Computed values

Mg3TiPd2 in Fd-3m by r2SCAN -> volume 17.9 Å³/atom
monoclinic Y2ZnSnO6 in C2/m by PET-OMat-S (machine-learned potential) -> volume 12.9 Å³/atom
tetragonal HgGa2GeAs4 in I-4 by HSE06 -> volume 24.1 Å³/atom
trigonal Cs6OS2 in P-3m1 by r2SCAN -> volume 36.7 Å³/atom
orthorhombic Rb2LiAs in Cmcm by r2SCAN+rVV10 -> volume 33.1 Å³/atom
Ba2SmMgN3 in P-6m2 by r2SCAN -> volume 19.8 Å³/atom
TaNi5Zn2 in I4/mmm by r2SCAN -> volume 11.8 Å³/atom
hexagonal Ti6SnSb2 in P-62m by PBEsol -> volume 18.5 Å³/atom
tetragonal Gd2CuZnAs2O2 in P-4m2 by r2SCAN -> volume 17.1 Å³/atom
orthorhombic W15Ru48Ir in Fmm2 by r2SCAN -> volume 14.0 Å³/atom
trigonal YBiO3 in P3m1, periodic 1/1 multilayer by PBEsol -> volume 14.3 Å³/atom
tetragonal Ba2Pd3AgGe4 in P-4m2 by r2SCAN -> volume 21.5 Å³/atom
rhombohedral CaIn2PbBr6 in R3 by PBEsol -> volume 35.5 Å³/atom
tetragonal Rb2Yb2BiP in P4mm by r2SCAN+rVV10 -> volume 36.3 Å³/atom
orthorhombic K2LaCdF8 in Pmmm by r2SCAN -> volume 16.4 Å³/atom
monoclinic Zn3PdAg in C2/c, 2.5 GPa by r2SCAN -> volume 14.4 Å³/atom
Ti2PtSiGe in I4/m by HSEsol -> volume 14.7 Å³/atom
rhombohedral potassium lanthanum sulfide in R-3m, uniaxial strain ε = +3% along [1-100] by SOGGA -> volume 28.3 Å³/atom; vs experiment: unstrained KLaS2 (R-3m): volume = 28.79 Å³/atom (300 K, diffraction)
monoclinic Co2PtNb4Se12 in C2/m by r2SCAN+rVV10 -> volume 21.3 Å³/atom
Ra2BaSr3Se6 in Cm by PET-MAD-S 1.6 (machine-learned potential) -> volume 34.7 Å³/atom
spinel cadmium indium sulfide by HSE06 -> volume 23.2 Å³/atom; vs experiment: volume = 22.48 Å³/atom (diffraction)
monoclinic Ca2Os2Ge2C in C2/m by vdW-DF3-opt2 -> volume 18.0 Å³/atom
tetragonal V2B in I4/mcm, 5 GPa by LDA -> volume 9.8 Å³/atom
Rb2H2S in I4/mmm by r2SCAN -> volume 23.5 Å³/atom
CaCuNiTe3 in P1 by r2SCAN -> volume 25.7 Å³/atom
trigonal CoAu3Sn4 in P-3m1 by HSE12s+SOC (remark: doubtful: the run may have ended in a false, metastable or unconverged electronic or spin state) -> volume 21.5 Å³/atom
hexagonal LaGa2 in P6/mmm, uniaxial strain ε = +1% along [1-100] by PBEsol -> volume 23.2 Å³/atom; vs experiment: unstrained LaGa2 (P6/mmm): volume = 23.71 Å³/atom (diffraction)
rhombohedral IrPt in R-3m by r2SCAN+D4 -> volume 14.6 Å³/atom
tetragonal BaCa2NP in P4/mmm, 1.5 GPa by PET-OMAD-S (machine-learned potential) -> volume 23.3 Å³/atom
orthorhombic LaBiSc2O6 in Imm2 by SevenNet-0+D3(BJ) (machine-learned potential) -> volume 13.2 Å³/atom
monoclinic Sn2SeS in P21/m by r2SCAN+rVV10 -> volume 25.9 Å³/atom
hexagonal Y10Ga3Te3 in P-62m by r2SCAN -> volume 26.8 Å³/atom